DFT results

| compound | symmetry | method | remark | enthalpy of formation [eV per atom] | expt. |
|---|---|---|---|---|---|
| PdPt$_5$Te$_{12}$ | #12 | r2SCAN+rVV10 | - | -0.40 | - |
| YAl3N4 | Cmc21 | r²SCAN | - | -1.66 | - |
| FeLi$_4$O$_6$Rh | #5 | r2SCAN+U | - | -1.77 | - |
| MoP$_4$Ta$_2$W | #156 | WC | doubtful: it includes the strain energy of another functional's geometry | -0.76 | - |
| Cr2AlC MAX phase | P63/mmc | revPBE | - | -0.17 | - |
| KO$_6$Ta$_2$Tl | #225 | r²SCAN | - | -2.65 | - |
| CaAu4Sn | F-43m | r²SCAN | - | -0.40 | - |
| BiCa$_2$Cl | #166 | GGA-PBEsol | - | -1.38 | - |
| Cu$_2$Se$_2$Tl | #139 | PET-OMat-S (machine-learned potential) | - | -0.25 | formation enthalpy = -118.6 kJ/mol, or -0.2459 eV/atom (298 K, EMF of cells with a Cu+ solid electrolyte) |
| Rb2US3 | C2/m | r2SCAN+rVV10 | - | -1.70 | - |
| Mo2Pt9Zn | P4/mmm | r²SCAN | - | -0.29 | - |
| Mo$_3$OsPt$_2$ | #11 | r²SCAN | - | -0.28 | - |
| AuLiNb | #67 | rMS-RPBEl | doubtful: it includes the strain energy of another functional's geometry | -0.26 | - |
| TaNb2Te5 | C2/m | rev-vdW-DF2 | - | -0.39 | - |
| HIrS$_2$ | #160 | r2SCAN+rVV10 | - | -0.35 | - |
| YCu2Si2 | I4/mmm | LDA | - | -0.67 | - |
| AgDyMg | #189 | r²SCAN | - | -0.28 | - |
| Si(NH$_3$)$_2$F$_4$·2NH$_3$ | #64 | r2SCAN+rVV10 | - | -1.17 | - |
| AuHfTi | #164 | GGA-PBEsol | - | -0.23 | - |
| As$_2$CuO$_2$Y$_3$ | #11 | r2SCAN+rVV10 | - | -2.35 | - |
| Ba3Sr2Ti5O15 | C2/m | GGA-PBE | - | -3.11 | - |
| CuGaIrPd | #216 | r²SCAN | - | -0.33 | - |
| B$_2$In$_3$P$_2$Sb$_3$ | #160 | r²SCAN | - | 0.30 | - |
| ScHfCu2Ge2 | P3m1 | r²SCAN | - | -0.58 | - |
| MgSbF5 | P21/c | r²SCAN | - | -3.02 | - |
| ordered Sn$_{0.2}$Ge$_{0.8}$Te | #12 | SevenNet-l3i5 (machine-learned potential) | - | -0.12 | - |
| O$_7$Ru$_2$W | #14 | r2SCAN+rVV10 | - | -1.60 | - |
| HgP$_4$TeTl$_4$ | #160 | HSE | - | 0.09 | - |
| CrRh4NiAl2 | P4/mmm | r²SCAN | doubtful | -0.61 | - |
| CaRuSb$_2$ | #129 | r²SCAN | - | -0.59 | - |
| Hf$_3$Na$_4$PaS$_8$ | #166 | r²SCAN | - | -1.67 | - |
| Mg3CdSSeTe2 | Cm | r²SCAN | - | -1.12 | - |